Formula & Space group & Method & d(log moment)/d(log volume) & B [GPa] & measured \\
\hline
Cr-Pd-Au compound Cr$_2$Pd$_4$Au$_3$ & C2/m, #12 & r2SCAN & 0.47 & 156 & - \\
Mn$_2$ScGeC & Cmcm, #63 & r2SCAN & 1.48 & 104 & - \\
Ni5CoS8 & F-43m & r2SCAN & 4.22 & 91.6 & - \\
Zr$_2$Fe$_5$B$_4$ (zirconium iron boride) & Fmmm, #69 & r2SCAN & 1.97 & 182 & - \\
NiAs-type FeN & P6$_3$/mmc, #194 & r2SCAN & 2.57 & 74.0 & bulk modulus = 185 GPa (single crystal, single-crystal synchrotron XRD in a diamond anvil cell) \\
Ca$_3$SbO$_6$ & R$\bar{3}$, #148 & r2SCAN & 0.13 & 106 & - \\
CuMnGeS4 & Imma & r2SCAN & 0.94 & 82.6 & - \\
Mn-Al compound Mn$_2$Al$_5$ & P6$_3$/mmc, #194 & r2SCAN & 1.47 & 103 & - \\
Y-Mn-Ni-Ga compound Y$_2$MnNi$_3$Ga$_4$ & P$\bar{4}$m2, #115 & r2SCAN & 0.63 & 109 & - \\
ZrCrAl6 & P4/mmm & r2SCAN & 1.34 & 105 & - \\
La$_2$YP$_2$ (lanthanum yttrium phosphide) & P4/mbm, #127 & r²SCAN+rVV10 & 3.81 & 74.3 & - \\
Rh$_2$SbO$_6$ & P4$_2$/mnm, #136 & r2SCAN & 0.25 & 241 & - \\